Simulation summary

NaSn2(PO4)3 (R-3c), Na on Sn's site, in the growth that favours it most
functional: r2SCAN with HSE06 band edges
midgap formation energy: 3.69 eV

Cd2Cl3F (C2/m)
functional: r2SCAN+rVV10
⟨q_Bader⟩(Cd): 1.28 e
⟨q_Bader⟩(Cl): -0.60 e
⟨q_Bader⟩(F): -0.77 e

Mn₃Co₂PtNi₂ (Fmm2), +1.2% biaxial strain in the (001) plane
functional: GGA-PBEsol
remark: doubtful
density of states within about 0.4 eV of the Fermi energy: 1.182 states/eV per atom
largest on-site spin moment: 2.839 Bohr magnetons
strain energy Es: 3.465 meV per atom
avg. in-plane stress (+ = tension): 3.880 GPa

YMg₂Ag₂ (P3̄m1)
functional: r²SCAN
electric field gradient Vzz at Y: 12.7 ×10²¹ V/m²
yttrium electric field gradient (EFG) asymmetry parameter: 0.00
electric field gradient Vzz at Mg: -1.58 ×10²¹ V/m²
magnesium electric field gradient (EFG) asymmetry parameter: 0.00
absolute value of eQV_zz/h at the magnesium nucleus: 7.58 MHz
highest NQR transition frequency for Mg: 2.27 MHz

Ba₂Ga₂O₅ (C2/m)
functional: r²SCAN
calculated direct gap Eg,dir: 3.535 eV

SrCu₂S₂ (I4₁/amd)
functional: Boltzmann equation in the hybrid HSE06
HSE06 BTE fraction of phonon thermal conductivity arising from intermode tunneling at room temperature: 10.83 %
lattice thermal conductivity anisotropy ratio κ_max/κ_min at room temperature (BTE, HSE06): 1.00
κL along the lowest-κL direction (HSE06, 300 K): 1.49 W/m·K
HSE06-BTE average phonon linewidth normalized by frequency at room temperature: 3.13 %
mean phonon thermal conductivity at room temperature from Boltzmann transport with the HSE06 hybrid functional: 1.49 W/m·K

Rb₃YNp₂S₆ (C2/m)
functional: r2SCAN+rVV10
me*[010]: 0.35 m₀
electron effective mass along a: 0.35 m₀
effective mass of electrons along the ab-plane normal: 0.72 m₀

V₂MoSiO₆ (P1)
functional: r2SCAN+U
K0: 221 GPa

Cs2P2S6 (Immm)
functional: r2SCAN+rVV10 and r2SCAN
vibrational frequency with the highest IR intensity: 535 cm^-1
intensity of the strongest IR band: 1032 km/mol
total intensity of the IR-active modes: 2490 km/mol
highest longitudinal-optic (LO) polar mode frequency: 688 cm^-1

MgZnSi₂As₄ (I4̄)
functional: r²SCAN
Raman shift Δν̃ of the most intense peak: 136 cm^-1
integrated intensity of the strongest Raman line as a percentage of the total: 32
scattering efficiency of the strongest Raman line: 1100 ×10⁻⁹ per cm per sr
Raman efficiency (total): 3600 ×10⁻⁹ per cm per sr
orientationally averaged clamped-ion permittivity: 9.90

(001)-oriented Pt₅InSi surface (P4/mmm), terminated by 2 Pt over Si
functional: r²SCAN
WF: 5.42 eV

LaMg₃ (P6₃/mmc)
functional: r²SCAN
elastic modulus c11: 57.6 GPa
elastic modulus c12: 26.9 GPa
elastic modulus c13: 20.8 GPa
elastic modulus c33: 77.7 GPa
elastic modulus c44: 11.3 GPa

NiAs-type CuSn (P63/mmc)
functional: PBEsol + spin-orbit coupling
electron–phonon mass-enhancement parameter λ: 0.32
relative contribution of the three lowest phonon branches to λ: 45 %
superconducting critical temperature Tc: 0.00 K
Tc^aniso: 0.00 K
electronic heat capacity coefficient renormalised by electron-phonon coupling: 2.0 mJ/(K² mol of formula units)
electronic density of states N(EF) for both spin directions: 0.32 per eV per atom
measured: CuSn (amorphous, metallic glass): superconducting temperature 3.01 K

Cd₄ZnS₂Se₃ (Imm2)
functional: PET-OMat-S (machine-learned potential)
lowest Γ-point phonon frequency excluding acoustic modes (imaginary reported as negative): 36.32 cm^-1

V2Ru2Ge (R-3m)
functional: r²SCAN
electron occupation of the 3d subshell per vanadium atom: 3.9
V 3d-band center vs. EF (occupied states): -2.36 eV
electron occupation of the 4d subshell per ruthenium atom: 7.4
Ru 4d-band center vs. EF (occupied states): -3.42 eV
electron occupation of the 4s subshell per germanium atom: 1.3
Ge 4s-band center vs. EF (occupied states): -10.52 eV

LiHgPO₄ (P4̄2₁m)
functional: r²SCAN
largest component of the Pockels tensor: 2.62 pm/V
largest EO figure of merit n³r: 15.2 pm/V
maximum n³r/ε with ε along the applied field: 1.79 pm/V

Ca₂WSe₅ (C2)
functional: GGA-PBEsol
remark: doubtful: two programs disagree under PBEsol
effective mass of electrons: 1.10 m₀

La4MgSn12 (Im-3m)
functional: r²SCAN
unscreened Drude plasma energy: 4.16 eV
first (lowest) plasmon energy: 13.16 eV
localized surface plasmon resonance quality factor −ε1/ε2 at 633 nm: 0.56
solar-weighted absorptance of an optically thick sample: 27 %
T_vis of a 10 nm film: 19 %
interband ε2 averaged over 800–2500 nm: 70

BaPt (Cmcm)
functional: r²SCAN
L* (CIELAB colour): 72
CIELAB a*: -2
colour coordinate b*: 0.00
CIELAB chroma: 2

In₂SeSH₂ (P1), 1 + 1 superlattice
functional: DFT-LDA
remark: doubtful: it relaxed to a cell whose proportions differ from the given one's by over 8%
effective mass of electrons: 0.24 m₀

Rb₃AuSi₄ (Pmmn), at 300 K
functional: r²SCAN
heat-carrier mean free path (median): 12 nm
median speed of heat-carrying phonons: 1.5 km/s
median heat-carrier lifetime: 6.8 ps

CdCN2 (R-3m), -1.5% biaxial strain in the (11-20) plane
functional: PET-OMat-S (machine-learned potential)
V/N: 13.6 A^3/atom
measured: unstrained CdCN2 (R-3m): volume 13.10 Å³/atom (diffraction)

Sr₂Rh₂Ga (C2/c)
functional: r2SCAN+rVV10
K0: 71 GPa

CuAsTe (Pnma)
functional: BEEF-vdW
density of states within about 0.4 eV of the Fermi energy: 0.222 states/eV per atom

Ti₄Ni₃Pt₃ (Amm2), 1 + 1 superlattice
functional: vdW-DF-cx
remark: doubtful: it includes the strain energy of another functional's geometry
ΔHf: -0.67 eV per atom

ditellurium pentoxide (001) (P2₁) with a silica(101̄0) (P3₂21) overlayer
functional: r2SCAN+rVV10
smallest cross-interface atomic separation: 1.62 Å

NaSr₄Ta₃O₁₂ (Im3̄m)
functional: HSE
remark: doubtful
directionally averaged hole effective mass (harmonic mean): 2.560 m₀

B2CS (I-42d), S vacancy
functional: r2SCAN with HSE06 band edges
remark: further charges may be stable
double donor level (+/2+) above Ev: 0.37 eV
double donor level (+/2+) below Ec: 1.85 eV
donor level (0/+) above Ev: 0.88 eV
donor level (0/+) below Ec: 1.34 eV

Ta4IrCu3 (Pmmm)
functional: GGA-PBEsol
V/N: 14.8 A^3/atom

HfO₂ (P4₂/nmc), Eu substituting for Hf
functional: r2SCAN with HSE06 band edges
remark: further charges may be stable
emission linewidth at room temperature for hole capture by the -2 charge state: 0.61 eV

Sr₁₆Te₁₅ (Im3̄m), no spin
functional: r2SCAN+rVV10
calculated band gap Eg: 0.31 eV

VOF (Pmn2₁)
functional: r2SCAN+U shifted to the HSE06 gap
calculated E_onset − Eg: 0.05 eV
optical absorption edge at 10 μm⁻¹ (direct transitions only): 2.35 eV
direct absorption coefficient at 589 nm: 0.00 per μm
ideal PCE at 0.5 μm absorber thickness (direct transitions only): 19.5 %